First-principles data

Compound; Space group; Case; measured; Theory; Remark; E_form [eV atom⁻¹]
tetragonal Pd5GeSb; P4/mmm; -; -; r²SCAN; -; -0.45
orthorhombic ordered Hg0.5Mg0.5S0.25Te0.5Se0.25; Amm2; -; -; rSCAN; -; -0.72
rhombohedral W3Ta; R-3m; -; -; DFT-LDA; doubtful: it includes the strain energy of another functional's geometry; -0.09
YBi3S6; R-3; -; -; r2SCAN+rVV10; -; -0.87
orthorhombic Rb4SrO2(O2); Cccm; -; -; HSE; -; -1.28
CsCl-type TiCo; -; -; formation enthalpy = -82.6 kJ/mol (298 K, direct synthesis calorimetry); r²SCAN; -; -0.41
SrMgC4; Cmmm; -; -; PET-MAD-S 1.6 (machine-learned potential); -; 0.08
rhombohedral Cs4Y3NpSe8; R-3m; -; -; r2SCAN+rVV10; -; -1.98
C14H20N2O2S; P-1; -; -; r2SCAN+rVV10; -; -0.08
α-K2Hg3Sn2S8; -; -; -; r²SCAN; -; -0.66
triclinic Gd4MgMnCr2O12; P-1; -; -; GGA-PBEsol; -; -2.86
monoclinic Ca2ScPuO6; P21/c; -; -; r²SCAN; -; -3.38
tetragonal Ag2CuGa2; I4mm; -; -; HSE; -; -0.01
Re3TcC2; P-6m2; -; -; r²SCAN; -; -0.02
Sr4BiSbBr2; P2/m; 1 + 1 superlattice; -; PBEsol+D3; -; -1.64
K3YF6; P21/c; -; -; vdW-DF-cx; -; -3.42
Kurrol's salt (NaPO3); P21/c; -; Na4P4O12 (phase not stated): formation enthalpy = -1169.4 kcal/mol (298 K, solution calorimetry); r²SCAN; -; -2.40
cubic ordered Rb0.75K0.25Cl; Pm-3m; -; -; r2SCAN+rVV10; -; -2.27
orthorhombic Cu12AlAg3; Immm; -; -; r²SCAN; -; 0.02
monoclinic Mn8FeGe7N16; P2; -; -; r²SCAN; -; -0.38
tetragonal Ru5Al4Sn; P4/mmm; -; -; r²SCAN; -; -0.57
orthorhombic PdPt5AlIn; Immm; -; -; r2SCAN+D3(BJ); -; -0.56
angelellite (Fe4O3(AsO4)2); -; -; -; r2SCAN+U; -; -1.59
Mg0.25Zn0.75TiO3; R-3; random-alloy phase; -; r²SCAN; -; -2.80
orthorhombic BeZn3TeS3; Ima2; -; -; GGA-PBEsol; -; -0.69
rhombohedral ScInTe2; R3m; -; -; SG4; -; -0.80
Sr3VO4; P2/c; -; -; HSE; -; -2.58
tetragonal Fe3Pt2; P4/mmm; -; -; r²SCAN; -; -0.27
orthorhombic La2NiGe; Pnma; -; -; r²SCAN; -; -0.69
B4As3P; Cm; -; -; r²SCAN; -; -0.18
Ta2WSiC4; P3m1; -; -; RPA@r2SCAN; -; 0.18
Ir2RhAl4; R-3m; -; -; GGA-PBEsol; -; -0.87